Calculated properties

## AlSnO(BO3) in Pnma
HSE06 hybrid DFT results
electronic permittivity: 3.95
refractive index: 1.99
birefringence: 0.163
reflectance below the gap: 0.109
electronic polarisability: 9.43 Å³ per formula unit

## Ag2MgGeS4 in I-4
r2SCAN meta-GGA results
mean Bader charge (Ag): 0.44 e
mean Bader charge (Mg): 1.68 e
mean Bader charge (Ge): 1.45 e
mean Bader charge (S): -1.00 e

## Pm-3n V3Ge(100) on I-43d Bi4Si3O12(100)
r2SCAN+rVV10 results
shortest distance across: 1.75 Å
interface dipole: -1.68 eV

## FrCsAg2Te2 in P-3m1
DFT (PBEsol) results
computed band gap: 0.44 eV

## LaPt4ZnAl2 in R-3m
r2SCAN meta-GGA results
resistivity times mean free path along worst axis: 28.7 ×10⁻¹⁶ Ω m²

## ZrRhZnAl in F-43m
r2SCAN meta-GGA results
interband ε2 (0.5 eV): 0.13
interband ε2 (0.75 eV): 0.10
interband ε2 (1 eV): 20
interband ε2 (1.25 eV): 36
interband ε2 (1.5 eV): 47
interband ε2 (2 eV): 16

## C9H10BF3N3P in P21
r2SCAN+rVV10 results
nearest neighbours (C–H): 1.08 Å
nearest neighbours (N–N): 1.30 Å
nearest neighbours (C–N): 1.35 Å
nearest neighbours (C–C): 1.39 Å
nearest neighbours (B–F): 1.40 Å
nearest neighbours (P–N): 1.71 Å

## Zr2Co12P7 in P-6
r2SCAN with spin–orbit coupling results
magnetic anisotropy constant: 0.30 MJ/m³
magnetic anisotropy energy: 0.075 meV per magnetic atom
magnetic anisotropy field: 2.1 T
magnetic hardness parameter: 1.72
bound on the energy product: 25 kJ/m³
spin magnetisation: 0.36 T

## GeI2/CdI2 heterobilayer
r2SCAN+rVV10 with HSE06 band edges results
remark: this method failed a lab check: barrier for holes
hole barrier from the lower sheet into the upper: -0.411 eV

## γ′-Ni3Al, +3.6% (110) biaxial strain, out-of-plane dimension fixed
DFT (PBEsol) results
density of states within about 0.2 eV of the Fermi level: 0.938 states/eV per atom
mean Fermi velocity: 2.289 10⁵ m/s
spin polarisation near the Fermi level: -45.01 %
largest spin moment on one atom: 0.271 μB
energy relative to the unstrained cell: 38.89 meV/atom
mean in-plane stress, positive in tension: 14.52 GPa
measured: unstrained Ni3Al (cubic Cu3Au type (L1_2), Pm-3m): ordered moment 0.075 μB (for Ni, magnetisation)

## Ba2Ga2Al in C2/m
r2SCAN meta-GGA results
elastic constant (C11): 55.0 GPa
elastic constant (C12): 27.7 GPa
elastic constant (C13): 11.2 GPa
elastic constant (C22): 48.7 GPa
elastic constant (C23): 10.9 GPa
elastic constant (C33): 77.5 GPa

## Cu2ZnGaTe4 in I-4
r2SCAN meta-GGA results
lattice constant a: 5.993 Å
lattice constant c: 12.00 Å
density: 5.952 g/cm³
mean distance to the nearest neighbour: 2.574 Å
shortest distance from Zn to its first shell of neighbours: 2.635 Å
longest distance from Zn to its first shell of neighbours: 2.635 Å

## (011) Sc3GeS2 surface in Immm, top layer a half layer of Sc, then S, Sc and Ge
r2SCAN meta-GGA results
work function: 2.13 eV

## HfZr2S2Te4 in Cm, (001)-plane biaxial strain: +1.2%
r2SCAN+D3(BJ) results
lattice constant a: 20.34 Å
lattice constant b: 3.924 Å
lattice constant c: 6.541 Å
density: 5.952 g/cm³
mean distance to the nearest neighbour: 2.700 Å
shortest distance from Zr to its first shell of neighbours: 2.545 Å

## Ca2TaPt4Ge3 in P-4m2
r2SCAN meta-GGA results
field gradient Vzz (Ca): -0.85 ×10²¹ V/m²
field gradient's asymmetry (Ca): 0.42
quadrupole coupling size (Ca): 0.837 MHz
highest NQR line (Ca): 0.176 MHz
field gradient's asymmetry (Ta): 0.00

## YCu2Zn3 in P6/mmm
r2SCAN meta-GGA results
absorption of a small sphere in water (400 to 700 nm): 27 μm²/μm³
absorption of a small sphere in water (700 to 1350 nm): 4.0 μm²/μm³

## Ni2CrSe4 in P-42m
M06-SX results
computed band gap: 0.00 eV

## Nb6CN5 in R32
PBEsol+DMFT results
largest lasting moment of a d shell in the paramagnet: 0.069 μB
largest instantaneous moment of a d shell: 1.589 μB
mass enhancement of the quasiparticles: 1.083

## La5NiZn2 in Pbam
r2SCAN meta-GGA results
field gradient Vzz (Ni): 18.2 ×10²¹ V/m²
field gradient's asymmetry (Ni): 0.16
quadrupole coupling size (Ni): 71.4 MHz
highest NQR line (Ni): 35.8 MHz
field gradient Vzz (Zn): 3.06 ×10²¹ V/m²
field gradient's asymmetry (Zn): 0.02

## film of orthorhombic CaZrO3(100) on tetragonal MgSiAs2(110), fit 2
r2SCAN+rVV10 with HSE06 band edges results
valence offset (film less substrate): -3.24 eV
conduction offset (film less substrate): 0.635 eV

## (100) ZnSb2 surface in P43212, 8.9 Å thin film
r2SCAN+D3(BJ) results
surface electron affinity: 3.99 eV

## LaIr4In2Ge4 in I-42m
r2SCAN meta-GGA results
interband ε2 (0.5 eV): 3.7
interband ε2 (0.75 eV): 2.8
interband ε2 (1 eV): 5.4
interband ε2 (1.25 eV): 8.9
interband ε2 (1.5 eV): 11
interband ε2 (2 eV): 10

## MnTl2SiPo4 in I-42m
r2SCAN+rVV10 results
nearest neighbours (Si–Po): 2.65 Å
nearest neighbours (Mn–Po): 2.84 Å
nearest neighbours (Tl–Tl): 3.51 Å

## NaHF2 in Pnnm
QSGW results
computed band gap: 14.02 eV

## Rb2NaAmCl6 in C2/m
r2SCAN+rVV10 results
net magnetic moment: 0.00 μB per atom

## Mg2AgGaAl in P21/m
r2SCAN meta-GGA results
mean Bader charge (Mg): 1.53 e
mean Bader charge (Ag): -1.57 e
mean Bader charge (Ga): -2.20 e
mean Bader charge (Al): 0.70 e

## TiHfB2 in Amm2
SevenNet-l3i5 (machine-learned potential) results
remark: without LO-TO splitting
highest zone-center phonon frequency: 586 cm⁻¹

## Hg2CdZnSeS3 in P21
HSE06 hybrid DFT results
computed least direct gap: 1.10 eV

## (312) P2O3F4 surface in Cmcm
r2SCAN+rVV10 results
remark: perhaps lowered by a distortion
surface energy: 0.06 J/m²

## Gd2Ni3Si5 in Ibam
r2SCAN meta-GGA results
net magnetic moment: 0.00 μB per atom

## La2Ir4AuGe3 in P-4m2
r2SCAN meta-GGA results
shear modulus: 42.0 GPa
Young's modulus: 116 GPa
Poisson ratio: 0.38
density: 12.7 g/cm³
hydrostatic bulk modulus: 160 GPa
universal anisotropy index: 0.10

## Ca6Mg2O in Fm-3m
r2SCAN meta-GGA results
electron phonon coupling lambda: 0.31
three lowest branches share of lambda: 22 %
superconducting temperature: 0.00 K
superconducting temperature anisotropic: 0.00 K
Sommerfeld coefficient with phonon enhancement: 28 mJ/(K² mol of formula units)
states of both spins at Fermi level: 1.00 per eV per atom